Simulation summary

## Ba2CaWO6 in Fm-3m, holes
HSE06 with spin–orbit coupling results
Seebeck coefficient (1e+18 cm⁻³ doping, 300 K): 758 μV/K
Seebeck coefficient (1e+19 cm⁻³ doping, 300 K): 559 μV/K
Seebeck coefficient (1e+20 cm⁻³ doping, 300 K): 362 μV/K
Seebeck coefficient (1e+21 cm⁻³ doping, 300 K): 174 μV/K

## BaMg2Bi2 in P-3m1, no. 164, at 600 K
r²SCAN+rVV10 results
intragranular κ_lat along the a axis (grain size 100 nm): 2.4 W/m-K
single-grain lattice thermal conductivity κ_l (b axis, 100 nm grain): 2.4 W/m-K
intragrain lattice thermal conductivity along c for a grain size of 100 nm: 2.2 W/m-K

## Hf6MoSi in Pm-3, no. 200
GGA-PBEsol results
E_f: -0.06 eV atom⁻¹

## cesium monouranate in I4/mmm, no. 139
r²SCAN with spin–orbit coupling results
intrinsic carrier concentration at 900 K: 5.1e+16 cm⁻³

## Zr6ZnGa in P4/mmm, no. 123
r²SCAN results
interband ε_2 at 0.5 eV: 66
interband ε_2 at 0.75 eV: 61
interband ε_2 at 1 eV: 53
interband ε_2 at 1.25 eV: 43
interband ε_2 at 1.5 eV: 35
interband ε_2 at 2 eV: 23

## K3Cm(AsO4)2 in P2_1/m, no. 11
r²SCAN results
closest As–O contact distance: 1.67 Å
Cm–O nearest-neighbor distance: 2.32 Å
closest K–O contact distance: 2.58 Å

## rhombohedral Ca3SiO5 in R3m, O vacancy, site 3a at 0 0 0.94
r²SCAN with HSE06 band edges results
remark: further charges may be stable; The perfect crystal gains by a distortion that a defect or a carrier set off in another calculation, so it is probably unstable at 0 K, and these numbers are for the undistorted form
(+/2+) CTL above the VBM: 3.20 eV
(+/2+) CTL below the CBM: 1.62 eV
(0/+) CTL above the VBM: 4.32 eV
(0/+) CTL below the CBM: 0.50 eV

## W4(N2)(N3H)(N3)22 in P1, no. 1
HSE06+D3 results
E_f: 0.65 eV atom⁻¹

## Sr4OF6 in P42/nmc, at 300 K
r²SCAN results
cubic-to-harmonic force ratio in percent at classical thermal displacements: 21
percentage contribution of four-phonon processes to the scattering of heat-carrying phonons: 6
off-diagonal contribution to lattice thermal conductivity in percent: 8

## AsTeSe in C2/m, no. 12
HSE06 with spin–orbit coupling results
σ/τ (no doping, third principal direction, T = 300 K): 0.00011 ×10¹⁸ per Ω m s
σ/τ (no doping, third principal direction, T = 600 K): 0.030 ×10¹⁸ per Ω m s
σ/τ (no doping, third principal direction, T = 900 K): 0.30 ×10¹⁸ per Ω m s

## alpha-NaFeO2-type KBiSe2
revPBE+D3 results
V/N: 29.6 Å^3/atom
experimental value: volume = 30.22 Å³/atom (298 K, diffraction)

## MgCd2S2Te in Imm2, no. 44
GGA-PBEsol results
remark: doubtful
static dielectric constant: 9.5

## PtSiS in Pca2_1, no. 29
r²SCAN results
remark: signs depend on the cell's orientation
electronic EO coefficient r23^el: 0.01 pm/V
electronic EO coefficient r33^el: 0.15 pm/V
electronic EO coefficient r13^el: -0.04 pm/V
electronic EO coefficient r42^el: 0.01 pm/V
electronic EO coefficient r51^el: -0.04 pm/V

## molybdenum(IV) oxide in Pa-3, no. 205, on the lattice of RuO2
GGA-PBEsol results
remark: doubtful
Voigt–Reuss–Hill shear modulus: 89.40 GPa
Hill-averaged Young's modulus: 247.6 GPa
C11: 451.9 GPa
C12: 310.9 GPa
C44: 104.8 GPa
Poisson's ratio (Voigt–Reuss–Hill average): 0.385

## Sr3In2O4Te2 in R-3m, at 1.5 GPa
HSE06+D3(BJ) results
remark: doubtful: it relaxed to a cell whose proportions differ from the given one's by over 8%
V/N: 18.9 Å^3/atom

## CsCrH4 in C2/m, no. 12
r²SCAN results
energy separation to the next valence band of the same spin: 1.19 eV

## rock-salt InP in Fm-3m, Hf substituting for In, 12.5% Hf
r²SCAN results
DOS within ~0.4 eV of E_F: 0.329 states/eV per atom

## Ag5In2F12 in C2/m, no. 12
r²SCAN results
remark: has imaginary modes; without LO-TO splitting
highest optical phonon frequency at Γ: 494 cm⁻¹

## 1L-MoxW1−xS2 (x = 0.5)/1L-WSeS
r²SCAN+rVV10 results
E_b: 17.7 meV Å⁻²
vdW gap width: 3.38 Å
interfacial dipole: 0.0165 eV

## cubic Ar(110) on a cubic GaN(110) substrate
r²SCAN+rVV10 with HSE06 band edges results
valence band offset of Ar with respect to GaN: -4.71 eV
conduction band offset of Ar with respect to GaN: 2.70 eV

## VAgSb in P4/nmm
r²SCAN results
V 3d partial density of states at the Fermi level per eV per V atom: 0.67
Ag 4d partial density of states at the Fermi level per eV per Ag atom: 0.038
Sb 5s partial density of states at the Fermi level per eV per Sb atom: 0.055
Sb 5p partial density of states at the Fermi level per eV per Sb atom: 0.30

## Ba2NiRh3Sn4 in P-4m2, no. 115
r²SCAN results
reflectance (λ = 450 nm): 44 %
reflectance (λ = 550 nm): 55 %
reflectance (λ = 633 nm): 58 %
reflectance (λ = 650 nm): 59 %

## CaYPd4Ga2 in P-6m2, no. 187
r²SCAN results
plasma frequency: 5.38 eV
rms band velocity at the Fermi level: 6.62 ×10⁵ m/s
ρ_0 × λ: 12.1 ×10⁻¹⁶ Ω m²
plasma frequency along the direction where it is lowest: 4.03 eV
largest intraband plasma frequency: 5.94 eV
resistivity × MFP along the best axis: 10.1 ×10⁻¹⁶ Ω m²

## CdI2-type hafnium(IV) selenide
r²SCAN+D4 results
interlayer sliding barrier: 1.80 meV Å⁻²
interlayer slip barrier (harder-to-shear interface if there are two): 1.80 meV Å⁻²

## HfPd5Si in P4/mmm, no. 123
r²SCAN results
Hf 5d partial density of states at the Fermi level per eV per Hf atom: 0.13
Pd 4d partial density of states at the Fermi level per eV per Pd atom: 0.10
Si 3p partial density of states at the Fermi level per eV per Si atom: 0.36

## AgAl2S3I in Cm, no. 8
r²SCAN results
E_f: -1.00 eV atom⁻¹

## CrP in P-6m2
PBEsol+DMFT results
largest paramagnetic-state d-shell local moment at long times: 0.191 μB
maximum short-time (τ = 0) d-shell moment: 1.861 μB

## Sc5Ni2Si in I4/mcm, no. 140
r²SCAN results
interstitial electron count per f.u.: 0.19

## Sr2NiGa in R3m
r²SCAN+rVV10 results
visible transmittance T_vis at a film thickness of 10 nm: 49 %
spectral width of the indefinite-permittivity range: 0.00 eV
mean imaginary dielectric constant ε₂ due to interband transitions at wavelengths of 800 to 2500 nm: 23

## Fe3Cr2Sb(PO4)6 in P1
HSE results
theoretical band-gap energy: 1.75 eV

## hexagonal molybdenum(IV) telluride, -1% uniaxial strain along [11-20]
PBEsol+DMFT results
largest paramagnetic-state d-shell local moment at long times: 0.062 μB
maximum short-time (τ = 0) d-shell moment: 1.784 μB

## NbMoSi4 in C2/m, no. 12, at 4.5 GPa
r²SCAN results
V/N: 13.7 Å^3/atom